1. C36H36N2Si2 in P-1: HSE06 hybrid DFT calculated band gap Eg 2.22 eV
2. Tl4Pa3SbO12 in Im-3m: HSE06 hybrid DFT calculated band gap Eg 3.55 eV
3. magnesium oxide: GW (G₀W₀@r2SCAN) calculated band gap Eg 7.75 eV; vs experiment: band gap 7.8 eV
4. NbRuSr2O6 in I4/m: HSE06 hybrid DFT calculated band gap Eg 0.18 eV
5. Hg3Se2Br2 in C2/m: r2SCAN+D3 calculated band gap Eg 1.79 eV; vs experiment: band gap 2.22 eV (direct)
6. magnesium sesquicarbide in C2/m, uniaxial strain ∥ [001]: +2.4%: DFT (PBEsol) calculated band gap Eg 1.38 eV
7. lanthanum fluorocarbonate in P-62m: r2SCAN+rVV10 calculated band gap Eg 4.96 eV
8. TeSe2O6 in R3: r2SCAN+rVV10 calculated band gap Eg 1.61 eV
9. Zn4SSePoTe in I-4: HSE06 hybrid DFT calculated band gap Eg 1.52 eV
10. MoSiO5 in P4/n: HSE06 hybrid DFT calculated band gap Eg 3.84 eV
11. CdPb2S2Se in P-3m1: LDA (VWN) calculated band gap Eg 0.53 eV
12. AlCuSeS in I2_12_12_1: HSE06 hybrid DFT calculated band gap Eg 2.66 eV
13. Cu2WO6 in Pbcn: r2SCAN meta-GGA calculated band gap Eg 0.53 eV
14. MoNiKO4F in C2/c: HSE06 hybrid DFT calculated band gap Eg 4.72 eV
15. Cd3In in Pm-3m, +1.6% biaxial strain in the (001) plane: HSE06 hybrid DFT calculated band gap Eg 0.00 eV
16. CuAl2Cr3Se8 in R3m: r2SCAN meta-GGA calculated band gap Eg 0.97 eV
17. InSbTe3 in R3m: HSE06 hybrid DFT calculated band gap Eg 0.31 eV
18. AlIn6N5Sb2 in R3m: HSE06 hybrid DFT calculated band gap Eg 0.00 eV
19. Tl4Ni7P6O24 in Cm: HSE06 hybrid DFT calculated band gap Eg 4.24 eV
20. Pt2GeSi in Cm: DFT-LDA (remark: doubtful: it relaxed to a cell whose proportions differ from the given one's by over 8%) calculated band gap Eg 0.00 eV
21. ZrCrKS4 in P2/m: r2SCAN+rVV10 calculated band gap Eg 1.36 eV
22. YClF2 in Cmcm: r2SCAN meta-GGA calculated band gap Eg 5.58 eV
23. Bi3Ba2Li8Sb in Pm: TASK calculated band gap Eg 1.49 eV
24. 1T-niobium ditelluride, uniaxial strain ∥ [11-20]: +2.25%: rVV10 calculated band gap Eg 0.00 eV; vs experiment: unstrained NbTe2 (C2/m): band gap 0 eV (a metal, no gap)